First-principles data

Ta2TiCo9 in P-3m1, biaxially strained by +3% in the (0001) plane by DFT-r2SCAN => calculated band gap 0.0 eV
RbAmTe2 in P63/mmc by DFT-HSE06 => calculated band gap 0.4 eV
FeRh2S4 in P-1 by PBEsol+DMFT => calculated band gap 0.0 eV
Au3AgIn3Bi2 in C2221 by DFT-PBEsol => calculated band gap 0.0 eV
Ba2Zn2As2O in P63/mmc by DFT-HSE06 => calculated band gap 1.2 eV
NiTe5 in Cmmm, under 1.5 GPa pressure by DFT-r2SCAN => calculated band gap 0.0 eV
La(H2PO2)3·H2O in P-1 by DFT-HSE06 => calculated band gap 6.9 eV
Al2PuCmO6 in Cm by r2SCAN+U => calculated band gap 1.4 eV
Sc2Zr3N4 in P-3m1, (10-10) slab, 8.3 Å thick film by DFT-HSE06 => calculated band gap 0.0 eV
La3AcH8 in Pm-3m by DFT-r2SCAN => calculated band gap 0.0 eV
Ca2RuCuO6 in R3, on the lattice of Ca2RuAgO6 by DFT-HSE06 (remark: doubtful) => calculated band gap 0.9 eV
C6H5O4N3 in P-1 by r2SCAN+rVV10 => calculated band gap 2.5 eV
WMoO6 in P4/mmm by DFT-HSE06 => calculated band gap 0.8 eV
Pb5SSeTe3 in R3m by DFT-PBEsol => calculated band gap 0.4 eV
CoPt2Ni3 in Cm, (010) slab, 7.9 Å thick film by r2SCAN+rVV10 => calculated band gap 0.0 eV
Ta2NiO4Se2 in C2/m by r2SCAN+rVV10 => calculated band gap 0.0 eV
Li2CuAsS4 in Pc by LC-ωPBE => calculated band gap 7.5 eV
Sc6P3TeSe2 in C2/m, at the lattice parameters of Sc6As3TeSe2 by TM => calculated band gap 0.0 eV
MnCuZn4 in P4/mmm by DFT-r2SCAN => calculated band gap 0.0 eV
RaHfO3 in Pm-3m by DFT-HSE06 => calculated band gap 5.2 eV
Zr2TaWSi2 in Pmn21 by DFT-PBEsol => calculated band gap 0.0 eV
BeZn3Se2Te2 in Pmm2 by DFT-HSE06 => calculated band gap 2.3 eV
CuFeBr4 in C2221 by DFT-HSE06 => calculated band gap 2.0 eV
RuW2N3 in R32 by PBEsol+DMFT => calculated band gap 0.0 eV
Li5CoH8 in Cmmm by DFT-HSE06 => calculated band gap 3.6 eV
Sn2Ta2SSe7 in P3m1, +1.6% biaxial strain parallel to (0001), zero out-of-plane strain by HSE06+D3(BJ) => calculated band gap 0.0 eV
Cs3KH4 in Cmmm by r2SCAN+rVV10 => calculated band gap 2.3 eV
Cu2GeS3 in Imm2, at the lattice parameters of Cu2GeSe3 by DFT-HSE06 (remark: doubtful) => calculated band gap 0.2 eV; vs experiment: unstrained Cu2GeS3 (Cc): band gap = 1.59 eV (exciton photoluminescence)
MnIr8 in I4/mmm by PBEsol+SOC => calculated band gap 0.0 eV
SrLa2SnO6 in R3, R3 order with 40% unlike pairs by MS2 (remark: doubtful: a label or description may not fit the structure that was computed) => calculated band gap 3.8 eV
GdAlxSc1−xO3 (x = 0.625) in Pnma, random-alloy phase by DFT-HSE06 => calculated band gap 6.5 eV
Pb2O3 in Cmcm by GW (G0W0 from r2SCAN) => calculated band gap 2.0 eV